Simulation summary

Within PET-OMAD-S (machine-learned potential), delafossite RhCuO<sub>2</sub> is found to have a mean atomic volume of 12 Å³ per atom. Experimentally, it has a volume of 11.71 Å³/atom (diffraction).
WNiHg<sub>2</sub>O<sub>6</sub> (space group P1, no. 1) was studied in r2SCAN, where its density ρ equals 8.26 g/cm3, its decomposition energy (negative if stable) equals 133 meV atom⁻¹ and its cohesive energy E<sub>c</sub> equals 4.28 eV atom⁻¹.
a crystal of WS<sub>2</sub> grown at anion share 0.9 and a temperature of 1100 °C, with niobium doping of 10^20 per cm³ was studied in HSE06 defect energies with mass action, where its log10 of the hole concentration in cm⁻³ equals 19.02 and its thermodynamic supersaturation equals -0.605 eV.
Within r2SCAN, LuMgPtIn (space group F-43m) is found to have a formation energy from the elements of -0.7 eV atom⁻¹.
BeCu<sub>2</sub>F<sub>6</sub> (space group Pnma, no. 62) was studied in r2SCAN+rVV10, where its density ρ equals 4.20 g/cm3 and its cohesive energy E<sub>c</sub> equals 4.30 eV atom⁻¹.
Within r2SCAN, Pd<sub>2</sub>MgY<sub>2</sub> (space group P4/mbm, no. 127) is found to have a width of the transparency window above the lowest plasmon of 0.00 eV, a bandwidth of hyperbolic dispersion of 0.00 eV, a lightness index L* of 78 and a smallest principal plasma frequency ħω_p of 3.43 eV.
A sheet of SbAsI6 (space group R3) (1 layer) was studied in r2SCAN+D3(BJ), where its cleavage energy equals 0.2 J m⁻².
β-platinum dioxide (space group Pnnm, no. 58) was studied in HSE06, where its formation energy from the elements equals -0.5 eV atom⁻¹. In experiments on PtO2 (phase not stated), the formation enthalpy is -134 kJ/mol (298 K).
Within r2SCAN, TaSnS<sub>2</sub> (space group P6<sub>3</sub>/mmc, no. 194) is found to have a signed spin polarisation of the current (majority +, minority −) of 0.0 %.
Within r2SCAN, Rh<sub>3</sub>La<sub>4</sub> (space group I-43d, no. 220) is found to have a total magnetic moment per atom of 0.0 μ_B/atom.
Within r2SCAN, TlMnRhSe3 (space group R3m) is found to have an energy gain of the lowest magnetic state found (collinear or noncollinear) over the trial's own order of 19.5 meV per magnetic atom, an energy gain of noncollinear order at fixed geometry of 14.3 meV per magnetic atom, a ∠(S<sub>i</sub>, S<sub>j</sub>) for the closest spins that are neither parallel nor antiparallel of 120 degrees, an energy gain of noncollinear order over the lowest collinear state of 12.6 meV per magnetic atom, an energy gain of noncoplanar order over the lowest coplanar or collinear state of 0.0 meV per magnetic atom and an energy gain of the most stable spin configuration, collinear or otherwise, over ferromagnetic alignment of 150 meV per magnetic atom.
delafossite copper indium oxide (space group R-3m, no. 166) was studied in r2SCAN+rVV10, where its calculated energy band gap equals 0.7 eV.
Within r2SCAN+D4, WO2Br2 (space group Fmm2) is found to have a formation energy from the elements of -1.6 eV atom⁻¹. As measured, WO2Br2 (phase not stated) has a formation enthalpy of -170.3 kcal/mol (298 K).
Re<sub>3</sub>Mo<sub>2</sub>Nb<sub>3</sub> (space group R32, no. 155) was studied in r2SCAN, where its total magnetic moment per atom equals 0.0 μ_B/atom.
L12 Pt3Sn (space group Pm-3m) (at 9 GPa) was studied in PET-OMAD-S (machine-learned potential) (remark: without LO-TO splitting), where its highest optical phonon frequency at Γ equals 192 cm-1.
Within GW (G0W0 from PBE), zinc-blende InP (space group F-43m) (-1% biaxial strain in the (110) plane) is found to have a calculated min. direct gap of 1.309 eV. Experiment gives unstrained InP (sphalerite, F-43m) a band gap of 1.35 eV (at Γ).